Calculated properties

Calculations on LuVO3 perovskite with hybrid DFT (HSE06) yield an electronic permittivity of 4.70, a refractive index of 2.17, a birefringence of 0.054, a reflectance below the gap of 0.136 and an electronic polarisability of 7.21 Å³ per formula unit.
Calculations on electrons in SmAlGe (space group I41md) with r2SCAN+SOC (remark: The undoped crystal's own electrons and holes change the coefficient by 10 μV/K or more up to 10²⁰ per cm³ at 300 K, up to 10²⁰ at 600 K and up to 10²¹ at 900 K, and the second set's often at heavier doping and lower temperature too. Those values, of which some even have their sign reversed, hang on the overlap, and on giving electrons and holes the same relaxation time. r2SCAN can close a real gap. In the DFT code and without spin-orbit coupling, HSE06 gives these bands no gap) yield a Seebeck coefficient at 300 K (doping 1e+18 per cm³) of -4 μV/K, a Seebeck coefficient at 300 K (doping 1e+19 per cm³) of -9 μV/K, a Seebeck coefficient at 300 K (doping 1e+20 per cm³) of -47 μV/K and a Seebeck coefficient at 300 K (doping 1e+21 per cm³) of -57 μV/K.
Calculations on orthorhombic Rb4K3O2I3 (space group Immm, no. 71) with r2SCAN+rVV10 yield a nearest neighbours (K–O) of 2.64 Å, a nearest neighbours (Rb–O) of 2.68 Å and a nearest neighbours (Rb–I) of 3.71 Å.
With MPB, on r2SCAN+rVV10 with the gap of HSE06, we obtain for Ag2CdGeTe4 (space group I-4) a shortest wavelength at which a waveguide's dispersion is anomalous of 1809 nm.
With MS-B86bl, we obtain for Cs3RbNa2As2 (space group P3m1) (remark: doubtful) a hole mass (harmonic mean over directions) of 2.608 m_e.
Calculations on hexagonal CaPt4In6 (space group P-6m2, no. 187) with DFT (r2SCAN) yield an elastic constant (C11) of 140 GPa, an elastic constant (C12) of 95.6 GPa, an elastic constant (C13) of 99.5 GPa, an elastic constant (C33) of 136 GPa and an elastic constant (C44) of 33.9 GPa.
Calculations on orthorhombic BaLuCuS3 (space group Cmcm, no. 63) with DFT (r2SCAN) yield a calculated least direct gap of 1.55 eV.
Calculations on a neutral vacant N site in tetragonal SrNi2Si2N (space group I4/mmm, no. 139) (30-atom supercell, referenced to the pure elements) with r2SCAN+rVV10 yield a formation energy of 2.8 eV.
Calculations on BaCu2O3 (space group Cmmm) with DFT (r2SCAN) yield a mean phonon frequency (Ba) of 105 cm-1, a mean phonon frequency (Cu) of 216 cm-1 and a mean phonon frequency (O) of 364 cm-1.
Calculations on Pd4Pt3Ga (space group C2/m) with DFT (r2SCAN) yield a states at the Fermi level per eV per atom of its element (Pd 4d) of 1.32, a states at the Fermi level per eV per atom of its element (Pt 5d) of 1.05, a states at the Fermi level per eV per atom of its element (Ga 4s) of 0.10 and a states at the Fermi level per eV per atom of its element (Ga 4p) of 0.12.
With r2SCAN+rVV10, we obtain for the (001) facet of orthorhombic SrIn2Se4 (space group Fddd, no. 70) (terminated by half a layer of Se, with 2 Sr, 2 Se, In, In, 4 Se, In, In, 2 Se, 2 Sr, 2 Se and In beneath, from the bulk band edges) a surface electron affinity of 3.3 eV.
Calculations on electrons as charge carriers in orthorhombic InGa2N3 (space group Cmc2_1, no. 36) with r2SCAN+SOC yield a Seebeck coefficient at 600 K (doping 1e+18 per cm³) of -332 μV/K, a Seebeck coefficient at 600 K (doping 1e+19 per cm³) of -153 μV/K and a Seebeck coefficient at 600 K (doping 1e+20 per cm³) of -48 μV/K.
With DFT (r2SCAN), we obtain for dilute N incorporated on the O sublattice in GdFeO3-type monostrontium ruthenate (remark: with a chemical potential of -1.98 eV for the replaced atom) a heat of solution from its element of 0.67 eV.
Calculations on In3GaSe3S (space group Cm) (at 2 GPa) with r2SCAN+D3(BJ) yield a lowest optical phonon at the zone centre (negative if imaginary) of 45.23 cm⁻¹.
With DFT (r2SCAN), we obtain for cubic MgTiIrAl (space group F-43m, no. 216) (biaxial ε_∥ = +0.8%, (001) plane) an energy relative to the unstrained cell of 1.023 meV/atom and a mean in-plane stress, positive in tension of 1.479 GPa.
With PET-MAD-S 1.6+D3(BJ) (machine-learned potential), we obtain for orthorhombic BiSbS2F2 (space group Pmn2_1, no. 31) a volume of 19 Å³ per atom.
With DFT (LDA), we obtain for cubic perovskite barium bismuth oxide (6 GPa) a reflectance at 589 nm of 4.635 %, a refractive index at 589 nm of 1.538, an extinction coefficient at 589 nm of 0.099, a refractive index at 193 nm of 2.412 and an extinction coefficient at 193 nm of 1.192.
With DFT-PBEsol, we obtain for tetragonal TiTe (titanium(II) telluride) (space group I4_1md, no. 109) (remark: without LO-TO splitting) a highest zone-center phonon frequency of 261 cm⁻¹.
Calculations on the 99Ru Mössbauer spectrum of hexagonal La6RuSn2 (space group P-62m, no. 189) with DFT (r2SCAN) yield an isomer shift against Ru metal (Ru) of 0.09 mm/s.
With DFT-PBEsol, we obtain for trigonal CoRu (space group P-3m1, no. 164) (in the CoFe lattice) a mean distance to the nearest neighbour of 2.301 Å and a mean distance from the Ru site to its 8 nearest neighbours of 2.460 Å.
Calculations on tetragonal CoRuNi4Zn2C2 (space group I4/mmm, no. 139) with PET-OMat-S (machine-learned potential) yield a bulk modulus of 204 GPa.
Calculations on RbFe(CO3)2 (space group R-3) with hybrid DFT (HSE06) yield a calculated least direct gap of 3.63 eV.
Calculations on MoW3S8 (space group P-6m2) with HISS yield a calculated band gap of 1.9 eV. As measured, Mo0.25W0.75S2 (alloy, P63/mmc) has a band gap of 2.27 eV (1 layer, 300 K, scanning tunnelling spectroscopy).
Calculations on Co2FeSi (space group Fm-3m) (+1.5% biaxial strain in the (001) plane) with DFT-PBEsol yield a lowest optical phonon at the zone centre (negative if imaginary) of 206.7 cm⁻¹.